First-principles data

Task: estimate the DFT-HSE06 result for In-site Mn (6-fold site) in brownmillerite-type Sr2In2O5 (site fraction 1/8).
Answer: computed widest gap near the Fermi level 2.552 eV, computed gap between filled and empty levels 2.552 eV, net spin moment of the cell 4 μB and largest spin moment on one atom 3.489 μB

Task: estimate the DFT-HSE06 result for a neutral Mg monovacancy (site 1 of 2) in monoclinic Mg3Pb4Se7 (C2/m) (supercell of 42 atoms).
Answer: computed widest gap near the Fermi level 1.205 eV and computed gap between filled and empty levels 0.000 eV

Task: estimate the HSE06+D3(BJ) result for a neutral O monovacancy (site 3 of 3) in monoclinic BaSe2O5 (C2/c) (supercell of 32 atoms).
Answer: computed widest gap near the Fermi level 3.254 eV and computed gap between filled and empty levels 3.254 eV

Q: What does DFT (LDA) give for O-site Se (site 5 of 6) in triclinic Bi2Ti4O11 (P-1) (site fraction 1/22) (remark: doubtful: the cells may differ in a second way, such as a distortion that only some of them made, so their differences needn't come from the stated change)?
A: The computed widest gap near the Fermi level is 2.017 eV and the computed gap between filled and empty levels is 2.017 eV.
In experiments on undoped Bi2Ti4O11 (monoclinic, C2/c), the optical gap is 3.24 eV (powder, UV-Vis diffuse reflectance).

Q: What does r²SCAN+rVV10 give for Cu substituting for Ni (site 2 of 2) in Ni3V2O8 (Cmce) (1 in 6)?
A: The computed widest gap near the Fermi level is 0.818 eV and the computed gap between filled and empty levels is 0.691 eV.
As measured, undoped Ni3V2O8 (Kagome staircase, Cmce) has a band gap of 2.29 eV (single crystal, 300 K, optical absorption).

Task: estimate the GW (G₀W₀@r²SCAN) result for cubic Tl2ReCl6 (Fm-3m) (remark: not the ground state).
Answer: computed widest gap near the Fermi level 2.989 eV and computed gap between filled and empty levels 2.989 eV

Task: estimate the DFT-HSE06 result for tetragonal BeInAlSe4 (I-4).
Answer: computed widest gap near the Fermi level 2.584 eV and computed gap between filled and empty levels 2.584 eV

Task: estimate the DFT-HSE06 result for monoclinic ordered Hg0.6Zn0.4Se (Cm).
Answer: computed widest gap near the Fermi level 0.381 eV and computed gap between filled and empty levels 0.381 eV